DFT results

hybrid DFT (HSE06) run on tetragonal SrTiO3 (I4/mcm) finished: calculated band gap = 3.32 eV [experiment: band gap = 3.26 eV (perovskite, single crystal, 3 K, optical absorption)]
DFT (r2SCAN) run on cubic intermetallic SnIn2 (Fm-3m) finished: calculated band gap = 0.00 eV